Simulation summary

With rev-vdW-DF2, we obtain for TlBaOBr in P21/m, No. 11 a calculated energy band gap of 1.91 eV.
With mBJ, we obtain for AlBN2 in P-4m2, No. 115 (under biaxial strain of +1.5% in the (001) plane) a calculated energy band gap of 4.41 eV.
Calculations on Ca2ScAsO6 in R-3, No. 148 with DFT-HSE06 yield a calculated energy band gap of 5.59 eV.
Calculations on rhombohedral BTO with DFT-HSE06 yield a calculated energy band gap of 3.69 eV. In experiments on BaTiO3 (P4mm), the band gap is 3.3 eV (n-type).
Calculations on CsTlCl2 in Pm, No. 6 with DFT-HSE06 yield a calculated energy band gap of 3.69 eV.
With DFT-HSE06, we obtain for orthorhombic barium germanate a calculated energy band gap of 5.54 eV.
Calculations on zinc-blende GaAs in F-43m (-1% uniaxial strain along [110]) with DFT-PBE (remark: doubtful: the gap is so narrow that the bands may be crossed or inverted) yield a calculated energy band gap of 0.14 eV. Experimentally, unstrained GaAs (F-43m) has a band gap of 1.42 eV (300 K, bulk).
With DFT-r2SCAN, we obtain for MnCoSb in Fm-3m, No. 225 a calculated energy band gap of 0.00 eV.
Calculations on Zr2TiO3 in P-62m with DFT-PBE yield a calculated energy band gap of 0.00 eV.
With DFT-r2SCAN, we obtain for Nb5GaB2 in I4/mcm a calculated energy band gap of 0.00 eV.
With DFT-HSE06, we obtain for rubidium tetrachloroplatinate in P4/mmm, No. 123 a calculated energy band gap of 3.50 eV.
Calculations on Cd2SSe in P3m1, No. 156 (under biaxial strain of -2.4% in the (0001) plane) with PBE0 yield a calculated energy band gap of 2.04 eV.
With RPBE, we obtain for LuAuGe in P63mc (at 8 GPa) a calculated energy band gap of 0.00 eV.
With DD-r2SCANH with spin-orbit coupling, we obtain for Bi4Re2O13 in P21, No. 4 a calculated energy band gap of 4.39 eV.
With DFT-HSE06, we obtain for half-Heusler TiNiGe in F-43m a calculated energy band gap of 0.86 eV.
Calculations on CsRbBr6 in R-3m, No. 166 with DFT-HSE06 yield a calculated energy band gap of 3.11 eV.
Calculations on MnNb4N5 in R3m with DFT-r2SCAN yield a calculated energy band gap of 0.00 eV.
With r2SCAN+rVV10, we obtain for GaAlN2 in P4/mmm (-0.75% uniaxial strain along [110]) a calculated energy band gap of 1.67 eV.
With HSE06 with spin-orbit coupling, we obtain for Ag2ZnTiS4 in I-4, No. 82 a calculated energy band gap of 2.06 eV.
Calculations on CsBr3 in Pnma with DD-r2SCANH with spin-orbit coupling yield a calculated energy band gap of 4.32 eV.
With DFT-HSE06, we obtain for K2PdAs2 in Cmcm, No. 63 a calculated energy band gap of 1.53 eV.
With DFT-PBE, we obtain for platinum in Fm-3m, No. 225 (under biaxial strain of -1.2% in the (001) plane) a calculated energy band gap of 0.00 eV. When unstrained Pt (Fm-3m) is measured, the band gap is 0 eV (a metal, no gap).
Calculations on Y2Cr2O7 pyrochlore with DFT-HSE06 yield a calculated energy band gap of 1.95 eV.
Calculations on NaTl2ScCl6 in Fm-3m with DFT-HSE06 yield a calculated energy band gap of 5.34 eV.